The measured ionization potential of francium is 4.07 eV. The ionization potential of radium is 5.28 eV. Actinium has an ionization potential of 5.38 eV. Thorium has an ionization potential of 6.31 eV. Tables give the ionization potential of uranium as 6.19 eV. Tables give the ionization potential of neptunium as 6.27 eV. The ionization potential of plutonium is 6.03 eV. The ionization potential of americium is 5.97 eV. The measured ionization potential of Cm is 5.99 eV. The ionization potential of the Bk atom is 6.20 eV.